Calculated properties

| Formula | Space group | Case | Theory | Remark | Result | observed |
|---|---|---|---|---|---|---|
| PbZrO4 | Cmmm | - | HSE | - | calculated Eg (direct) 2.52 eV; bandgap calculated with spin–orbit coupling (SOC) 2.55 eV | - |
| K2NiF4-type SRO214 | - | - | HSE | - | G (polycrystalline average) 76.4 GPa; isotropic modulus of elasticity E 195 GPa; isotropic transverse contraction ratio 0.276; elastic stiffness coefficient c11 304 GPa; elastic stiffness coefficient c12 73.6 GPa; elastic stiffness coefficient c13 74.8 GPa | shear modulus 66.79 GPa (single crystal, 295 K), C11 232 GPa (single crystal, 300 K, resonant ultrasound spectroscopy), C12 128 GPa (single crystal, 4 K, pulse-echo ultrasound), C13 71 GPa (300 K, resonant ultrasound spectroscopy) |
| Ba₂NiIrGa₆ | No. 166 | - | r²SCAN | - | mean ε2 over 800–2500 nm (interband only, no Drude term) 36 | - |
| LiNd₂FeO₆ | No. 148 | - | r2SCAN+U | 4f levels left out | calculated energy band gap 1.74 eV | - |
| CsCdAmTe₃ | No. 63 | - | r2SCAN+rVV10 | - | americium 5f band centre (filled states only, Fermi level at zero) -0.70 eV; number of 5s electrons per tellurium atom in filled states 1.7; tellurium 5s band centre (filled states only, Fermi level at zero) -10.54 eV; number of 5p electrons per tellurium atom in filled states 4.7; tellurium 5p band centre (filled states only, Fermi level at zero) -1.87 eV | - |
| aluminate sodalite Ca₄Al₆O₁₂Te | - | 300 K | r²SCAN | - | cubic anharmonic force as a percentage of the harmonic force at classical thermal displacements 15; Wigner coherence term as a percentage of total κL 23 | - |
| Li₃NbO₄ (trilithium niobate) | No. 12 | - | MS-B86bl | - | calculated energy band gap 2.64 eV | - |
| KCuTe (112̄0) | No. 194 | film 11.0 angstroms in thickness | GGA-PBEsol | - | surface IP 3.95 eV | - |
| CsCl-type ScAu | - | - | rVV10 | - | E_f -0.80 eV/atom | formation enthalpy -152 kJ/mol |
| TaV₅C₃ | No. 12 | - | r²SCAN | - | 400–700 nm absorption cross section per volume of a sphere in water in the small-particle limit 13 μm²/μm³; 700–1350 nm absorption cross section per volume of a sphere in water in the small-particle limit 5.1 μm²/μm³ | - |
| Rb₃P (trirubidium phosphide) | No. 194 | - | r2SCAN+rVV10 | - | E_hull 0.0 meV atom⁻¹; E_coh 1.81 eV/atom; crystal density 3.03 g/cm³ | - |
| TbNiGe | No. 62 | - | r²SCAN | metallic, and in good metals electrons carry most of the heat | electronic part of the thermal conductivity at room temperature derived from the electrical resistivity via the W–F law 15 W/m-K; bulk/shear modulus ratio 1.81; vl 4.61 km/s; transverse speed of sound 2.60 km/s; average sound velocity 2.89 km/s; Debye characteristic temperature 331 K; minimum lattice thermal conductivity κ_min 0.80 W/m-K | - |
| Nb₂CoAl₃ | No. 194 | - | r²SCAN | - | C11 288 GPa; C12 98.9 GPa; C13 104 GPa; C33 277 GPa; C44 118 GPa | - |
| PtNi₅ | No. 187 | (0001) biaxial strain, ε = -1.5% | r²SCAN | doubtful: the run may have ended in a false, metastable or unconverged electronic or spin state | frequency of the lowest Γ-point optical mode (negative values denote imaginary frequencies) -295.2 cm-1 | - |
| In₂SbAs (1 1 2) | No. 115 | - | r2SCAN+rVV10 | - | E_surf 0.58 J m⁻² | - |
| Na5CoO2(CO3) | P2 | - | r2SCAN+U | - | E_f -1.59 eV/atom | - |
| CoRhFeGa | No. 47 | - | r²SCAN | - | average DOS within approximately ±0.4 eV of the Fermi level 0.340 states/eV per atom; electron spin polarization in an energy window around EF 15.00 %; ω_max(Γ) of the simulation cell 297.4 cm-1; largest atomic spin magnetic moment 3.256 μ_B; Co₂FeGa–Rh₂FeGa mixing energy (P4/mmm endmembers as reference) 12.94 meV atom⁻¹ | - |
| RbTbCdTe₃ | No. 63 | 300 K | r2SCAN+rVV10 | - | phonon frequency at which cumulative κ_lat reaches 50% of the total 30 cm-1; phonon frequency at which cumulative κ_lat reaches 90% of the total 80 cm-1 | - |
| monoclinic zirconium(IV) oxide | No. 14 | Zr-site Ti (Ti_Zr) | HSE | - | ε(+/0) − Ev 0.39 eV; Ec − ε(+/0) 4.82 eV; ε(0/−) − Ev 3.71 eV; Ec − ε(0/−) 1.50 eV; ε(−/2−) − Ev 5.11 eV; Ec − ε(−/2−) 0.10 eV | - |
| C₄H₆AgN₃O₃S | No. 2 | p-type conduction | r2SCAN + SOC | The holes are so heavy that they may hop rather than move in bands, which the calculation assumes | thermoelectric power at 600 K and a carrier density of 1e+18 cm⁻³ 805 μV/K; thermoelectric power at 600 K and a carrier density of 1e+19 cm⁻³ 606 μV/K; thermoelectric power at 600 K and a carrier density of 1e+20 cm⁻³ 408 μV/K; thermoelectric power at 600 K and a carrier density of 1e+21 cm⁻³ 207 μV/K | - |
| Tl₂AlH₅ | No. 123 | - | GGA-PBEsol | - | CBM effective mass 0.23 mₑ | - |
| Ce5ON4 | Immm | - | r²SCAN | - | Vzz(O) -0.21 ×10²¹ V/m²; electric field gradient asymmetry η at the oxygen nucleus 0.57; magnitude of the O quadrupole coupling constant 0.129 MHz; highest NQR transition frequency for O 0.037 MHz | - |
| Ca₂BiInO₆ | No. 14 | - | r2SCAN + SOC | - | spin splitting of the valence band 0.00 meV; k-linear spin-splitting coefficient of the valence band 0.00 eV Å; spin-orbit-induced spin splitting in the conduction band 0.00 meV; spin-splitting coefficient αCB 0.00 eV Å | - |
| Ca₄Zn₃ | No. 166 | - | r²SCAN | - | interband ε2 at 3 eV 5.2; interband ε2 at 5 eV 3.3 | - |